| Crystal | Symmetry | Case | Theory | Remark | Result | experiment |
|---|---|---|---|---|---|---|
| In3P2As | P3m1, #156 | - | PET-OMat-S (machine-learned potential) | - | enthalpy of formation -0.23 eV per atom | - |
| ScZn2Ga3 | P4mm, #99 | - | r²SCAN | - | imaginary part of the interband dielectric function averaged over 800–2500 nm 56.9; volume-normalized absorption cross-section of a small spherical particle in water, averaged over λ = 700–1350 nm 2.4 μm² per μm³; volume-normalized absorption cross-section of a small spherical particle in water, averaged over λ = 400–700 nm 8.2 μm² per μm³ | - |
| φ-AgIn2 | I4/mcm | +1% biaxial strain in the (001) plane, other dimensions held | AM05 | - | D(E) averaged from about 0.2 eV below to about 0.2 eV above EF 0.402 states/eV per atom | - |
| ThOTe (thorium oxytelluride) | P4/nmm, #129 | - | r2SCAN+rVV10 | - | enthalpy of formation -2.93 eV per atom | - |
| wurtzite aluminum nitride | P6_3mc, #186 | +1% (0001) biaxial strain | PBEsol on HSE06 bands + spin-orbit coupling | - | orientation-averaged electron mobility at 300 K 757.3 cm²/Vs; mean electron mobility in the plane of strain at 300 K 896.6 cm²/Vs; 300 K electron mobility, perpendicular to the plane of strain 478.8 cm²/Vs; 300 K hole mobility μp, avg. over crystal directions 77.87 cm²/Vs; average μh in the strain plane at 300 K 33.77 cm²/Vs; hole mobility perpendicular to the strained plane at 300 K 166.1 cm²/Vs | unstrained AlN (P63mc): electron mobility = 425 cm²/(V s), hole mobility = 14 cm²/(V s) (298 K) |
| CaRhO3 | Cmcm | - | GGA-PBEsol | - | max. atomic moment 0.40 μB; magnetic polarization J 0.00 T; magnitude of the spin polarisation P at the Fermi energy 0.0 %; ferromagnetic stabilization energy relative to the lowest competing magnetic order -4 meV per magnetic atom | - |
| half-Heusler lithium zinc nitride | - | pressurized to 5 GPa | GGA-PBEsol | - | average volume per atom 9.2 Å³/atom | LiZnN (F-43m) at ambient pressure: volume = 9.67 Å³/atom (diffraction) |
| La4Bi3Sb | Pm-3m, #221 | - | SCAN | doubtful: it includes the strain energy of another functional's geometry | energy of mixing ΔE_mix (reference states: LaSb and LaBi, both in space group Fm-3m) 1.860 meV per atom | - |
| Cd2SSe | P-4m2, #115 | - | GW (G0W0 from PBE) | - | theoretical band gap 1.57 eV | - |
| SrSn2As2 | P-3m1 | - | r²SCAN | - | average volume per atom 29.9 Å³/atom | SrSn2As2 (R3m): volume = 27.27 Å³/atom (diffraction) |
| ScGaN2 | R3m, #160 | - | GGA-PBEsol | - | directional harmonic mean hole mass ⟨1/mh*⟩⁻¹ 0.833 m_0 | - |
| fluorite-type platinum dialuminide | Fm-3m, #225 | +3% (110) biaxial strain | PBE+rVV10L | - | D(E) averaged from about 0.2 eV below to about 0.2 eV above EF 0.404 states/eV per atom; average vF 9.603 10⁵ m/s; Drude ħω_p (rms average over x, y and z) 7.771 eV; directionally averaged resistivity–mean free path product 8.422 10⁻¹⁶ Ω m²; average in-plane stress (tensile positive) 3.529 GPa | - |